Computed values

* CoMn$_{2}$TiO$_{6}$ (R3, #146), temperature: 600 K: r2SCAN+U phonon thermal conductivity along the a axis 4.4 W/(m·K), b-axis lattice thermal conductivity 4.4 W/(m·K), lattice thermal conductivity along the c axis 3.3 W/(m·K)
* MgV$_{4}$O$_{10}$ (Amm2, #38), temperature: 300 K: r2SCAN+U phonon thermal conductivity along the a axis 2.9 W/(m·K), b-axis lattice thermal conductivity 4.0 W/(m·K), lattice thermal conductivity along the c axis 1.9 W/(m·K)
* HgB4O7 (Pmn21), at 600 K: r2SCAN lattice heat conductivity 4.5 W/(m·K), lattice thermal conductivity κ$_{l}$ in the absence of isotopic disorder 4.6 W/(m·K), lattice thermal conductivity at a grain size of 100 nm 4.2 W/(m·K), lattice thermal diffusivity α$_{L}$ 1.1 mm²/s, isochoric heat capacity per unit volume 4.06 MJ/(m³ K), anharmonic linewidth/frequency (heat-capacity-weighted, %) 2.6
* Ba$_{6}$SrZr(BO$_{3}$)$_{6}$ (R$\bar{3}$, #148), temperature: 600 K: r2SCAN phonon thermal conductivity along the a axis 0.90 W/(m·K), b-axis lattice thermal conductivity 0.90 W/(m·K), lattice thermal conductivity along the c axis 1.1 W/(m·K)
* orthorhombic lutetium manganite, temperature: 300 K: r2SCAN+U lattice heat conductivity 4.4 W/(m·K), lattice thermal conductivity κ$_{l}$ in the absence of isotopic disorder 4.4 W/(m·K), lattice thermal conductivity at a grain size of 100 nm 3.4 W/(m·K), lattice thermal diffusivity α$_{L}$ 1.5 mm²/s, isochoric heat capacity per unit volume 2.96 MJ/(m³ K), anharmonic linewidth/frequency (heat-capacity-weighted, %) 2.2
* Lu$_{4}$Zr$_{3}$O$_{12}$ (P1, #1), temperature: 600 K: r2SCAN phonon thermal conductivity along the a axis 2.0 W/(m·K), b-axis lattice thermal conductivity 1.9 W/(m·K), lattice thermal conductivity along the c axis 1.7 W/(m·K)
* NaBa$_{4}$Ru$_{3}$O$_{12}$ (P6$_{3}$mc, #186), temperature: 600 K: r2SCAN phonon thermal conductivity along the a axis 1.3 W/(m·K), b-axis lattice thermal conductivity 1.3 W/(m·K), lattice thermal conductivity along the c axis 0.95 W/(m·K)
* CsCrV$_{2}$O$_{7}$ (P2/c, #13), temperature: 300 K: r2SCAN+U phonon thermal conductivity along the a axis 1.5 W/(m·K), b-axis lattice thermal conductivity 4.2 W/(m·K), lattice thermal conductivity along the c axis 5.5 W/(m·K)
* Ga4SnO8 (C2/m), at 600 K: r2SCAN phonon thermal conductivity along the a axis 4.3 W/(m·K), b-axis lattice thermal conductivity 9.4 W/(m·K), lattice thermal conductivity along the c axis 5.6 W/(m·K)
* Mg$_{30}$CdZnO$_{32}$ (P4/mmm, #123), temperature: 300 K: r2SCAN phonon thermal conductivity along the a axis 21 W/(m·K), b-axis lattice thermal conductivity 21 W/(m·K), lattice thermal conductivity along the c axis 23 W/(m·K)
* nalipoite (NaLi$_{2}$PO$_{4}$), temperature: 300 K: r2SCAN phonon thermal conductivity along the a axis 3.3 W/(m·K), b-axis lattice thermal conductivity 6.6 W/(m·K), lattice thermal conductivity along the c axis 4.1 W/(m·K)
* AlB2-type ScB2 (P6/mmm), at 600 K: r2SCAN (remark: metallic, and in good metals electrons carry most of the heat; by r2SCAN, their part is 84 W/(m K) at 300 K; the lattice part leaves out scattering by electrons, so may be too high) lattice heat conductivity 33 W/(m·K), lattice thermal conductivity κ$_{l}$ in the absence of isotopic disorder 36 W/(m·K), lattice thermal conductivity at a grain size of 100 nm 21 W/(m·K), lattice thermal diffusivity α$_{L}$ 9.0 mm²/s, isochoric heat capacity per unit volume 3.64 MJ/(m³ K), anharmonic linewidth/frequency (heat-capacity-weighted, %) 1.2
* PbFCl-type lanthanum oxychloride, temperature: 600 K: r2SCAN phonon thermal conductivity along the a axis 3.4 W/(m·K), b-axis lattice thermal conductivity 3.4 W/(m·K), lattice thermal conductivity along the c axis 1.1 W/(m·K)
* SrGa$_{2}$P$_{2}$ (R$\bar{3}$m, #166), temperature: 600 K: r2SCAN phonon thermal conductivity along the a axis 5.3 W/(m·K), b-axis lattice thermal conductivity 5.3 W/(m·K), lattice thermal conductivity along the c axis 4.6 W/(m·K)
* Cd5Te4Se (P3m1), at 300 K: r2SCAN+rVV10 phonon thermal conductivity along the a axis 3.1 W/(m·K), b-axis lattice thermal conductivity 3.1 W/(m·K), lattice thermal conductivity along the c axis 2.6 W/(m·K)
* Ca$_{2}$Bi$_{2}$Se$_{5}$ (P$\bar{3}$m1, #164), temperature: 600 K: r2SCAN+rVV10 lattice heat conductivity 1.2 W/(m·K), lattice thermal conductivity κ$_{l}$ in the absence of isotopic disorder 1.2 W/(m·K), lattice thermal conductivity at a grain size of 100 nm 1.0 W/(m·K), lattice thermal diffusivity α$_{L}$ 0.84 mm²/s, isochoric heat capacity per unit volume 1.48 MJ/(m³ K), anharmonic linewidth/frequency (heat-capacity-weighted, %) 4.5
* BaGe(BO$_{3}$)$_{2}$ (R$\bar{3}$, #148), temperature: 300 K: r2SCAN lattice heat conductivity 6.4 W/(m·K), lattice thermal conductivity κ$_{l}$ in the absence of isotopic disorder 6.5 W/(m·K), lattice thermal conductivity at a grain size of 100 nm 4.3 W/(m·K), lattice thermal diffusivity α$_{L}$ 2.9 mm²/s, isochoric heat capacity per unit volume 2.22 MJ/(m³ K), anharmonic linewidth/frequency (heat-capacity-weighted, %) 1.7
* Nowotny–Juza lithium zinc nitride, temperature: 300 K: r2SCAN lattice heat conductivity 16 W/(m·K), lattice thermal conductivity κ$_{l}$ in the absence of isotopic disorder 19 W/(m·K), lattice thermal conductivity at a grain size of 100 nm 11 W/(m·K), lattice thermal diffusivity α$_{L}$ 4.8 mm²/s, isochoric heat capacity per unit volume 3.29 MJ/(m³ K), anharmonic linewidth/frequency (heat-capacity-weighted, %) 2.1
* AcTiAsO$_{2}$ (Cmcm, #63), temperature: 300 K: r2SCAN (remark: metallic, and in good metals electrons carry most of the heat; the lattice part leaves out scattering by electrons, so may be too high) lattice heat conductivity 3.7 W/(m·K), lattice thermal conductivity κ$_{l}$ in the absence of isotopic disorder 3.7 W/(m·K), lattice thermal conductivity at a grain size of 100 nm 2.7 W/(m·K), lattice thermal diffusivity α$_{L}$ 1.8 mm²/s, isochoric heat capacity per unit volume 2.13 MJ/(m³ K), anharmonic linewidth/frequency (heat-capacity-weighted, %) 2.9
* ZnNiGaO4 (C2/c), at 600 K: r2SCAN+U lattice heat conductivity 10 W/(m·K), lattice thermal conductivity κ$_{l}$ in the absence of isotopic disorder 11 W/(m·K), lattice thermal conductivity at a grain size of 100 nm 6.2 W/(m·K), lattice thermal diffusivity α$_{L}$ 2.8 mm²/s, isochoric heat capacity per unit volume 3.79 MJ/(m³ K), anharmonic linewidth/frequency (heat-capacity-weighted, %) 2.8
* NiGaAlO4 (Imma), at 300 K: r2SCAN+U phonon thermal conductivity along the a axis 38 W/(m·K), b-axis lattice thermal conductivity 40 W/(m·K), lattice thermal conductivity along the c axis 40 W/(m·K)
* manganese aluminum germanide (Pnma, #62), temperature: 300 K: r2SCAN lattice heat conductivity 3.7 W/(m·K), lattice thermal conductivity κ$_{l}$ in the absence of isotopic disorder 3.8 W/(m·K), lattice thermal conductivity at a grain size of 100 nm 3.0 W/(m·K), lattice thermal diffusivity α$_{L}$ 1.4 mm²/s, isochoric heat capacity per unit volume 2.64 MJ/(m³ K), anharmonic linewidth/frequency (heat-capacity-weighted, %) 2.1
* MgFeCr$_{4}$O$_{8}$ (Cm, #8), temperature: 600 K: r2SCAN+U phonon thermal conductivity along the a axis 9.2 W/(m·K), b-axis lattice thermal conductivity 9.3 W/(m·K), lattice thermal conductivity along the c axis 9.5 W/(m·K)
* CuBSe$_{2}$ (Pna2$_{1}$, #33), temperature: 600 K: r2SCAN phonon thermal conductivity along the a axis 3.1 W/(m·K), b-axis lattice thermal conductivity 3.0 W/(m·K), lattice thermal conductivity along the c axis 3.7 W/(m·K)
* calcium indate (Fd$\bar{3}$m, #227), temperature: 300 K: r2SCAN lattice heat conductivity 15 W/(m·K), lattice thermal conductivity κ$_{l}$ in the absence of isotopic disorder 15 W/(m·K), lattice thermal conductivity at a grain size of 100 nm 6.8 W/(m·K), lattice thermal diffusivity α$_{L}$ 6.2 mm²/s, isochoric heat capacity per unit volume 2.35 MJ/(m³ K), anharmonic linewidth/frequency (heat-capacity-weighted, %) 1.6
* Mg2NbMoO6 (R3), at 600 K: r2SCAN+U phonon thermal conductivity along the a axis 4.2 W/(m·K), b-axis lattice thermal conductivity 4.2 W/(m·K), lattice thermal conductivity along the c axis 4.5 W/(m·K)
* xenotime yttrium orthophosphate, temperature: 300 K: r2SCAN lattice heat conductivity 17 W/(m·K), lattice thermal conductivity κ$_{l}$ in the absence of isotopic disorder 17 W/(m·K), lattice thermal conductivity at a grain size of 100 nm 11 W/(m·K), lattice thermal diffusivity α$_{L}$ 7.6 mm²/s, isochoric heat capacity per unit volume 2.29 MJ/(m³ K), anharmonic linewidth/frequency (heat-capacity-weighted, %) 0.93; vs experimental value: thermal conductivity = 12.02 W/(m K) (polycrystal, 98% dense, 293 K, from thermal diffusivity and specific heat)
* RbSn$_{4}$S$_{8}$ (C2/m, #12), temperature: 300 K: r2SCAN+rVV10 (remark: metallic, and in good metals electrons carry most of the heat; the lattice part leaves out scattering by electrons, so may be too high) lattice heat conductivity 2.3 W/(m·K), lattice thermal conductivity κ$_{l}$ in the absence of isotopic disorder 2.3 W/(m·K), lattice thermal conductivity at a grain size of 100 nm 1.8 W/(m·K), lattice thermal diffusivity α$_{L}$ 1.8 mm²/s, isochoric heat capacity per unit volume 1.29 MJ/(m³ K), anharmonic linewidth/frequency (heat-capacity-weighted, %) 2.9
* CuTaO$_{3}$ (C2/m, #12), temperature: 600 K: r2SCAN lattice heat conductivity 1.6 W/(m·K), lattice thermal conductivity κ$_{l}$ in the absence of isotopic disorder 1.6 W/(m·K), lattice thermal conductivity at a grain size of 100 nm 1.4 W/(m·K), lattice thermal diffusivity α$_{L}$ 0.58 mm²/s, isochoric heat capacity per unit volume 2.79 MJ/(m³ K), anharmonic linewidth/frequency (heat-capacity-weighted, %) 7.4
* ZnAs2 (P21/c), at 600 K: r2SCAN phonon thermal conductivity along the a axis 4.5 W/(m·K), b-axis lattice thermal conductivity 4.3 W/(m·K), lattice thermal conductivity along the c axis 5.8 W/(m·K)
* MgZn$_{3}$O$_{4}$ (Cm, #8), temperature: 600 K: r2SCAN lattice heat conductivity 12 W/(m·K), lattice thermal conductivity κ$_{l}$ in the absence of isotopic disorder 13 W/(m·K), lattice thermal conductivity at a grain size of 100 nm 7.9 W/(m·K), lattice thermal diffusivity α$_{L}$ 3.7 mm²/s, isochoric heat capacity per unit volume 3.28 MJ/(m³ K), anharmonic linewidth/frequency (heat-capacity-weighted, %) 2.3
* lithium sodalite (Li$_{4}$Al$_{3}$Si$_{3}$O$_{12}$Cl), temperature: 600 K: r2SCAN lattice heat conductivity 4.0 W/(m·K), lattice thermal conductivity κ$_{l}$ in the absence of isotopic disorder 4.0 W/(m·K), lattice thermal conductivity at a grain size of 100 nm 3.0 W/(m·K), lattice thermal diffusivity α$_{L}$ 1.4 mm²/s, isochoric heat capacity per unit volume 2.78 MJ/(m³ K), anharmonic linewidth/frequency (heat-capacity-weighted, %) 4.2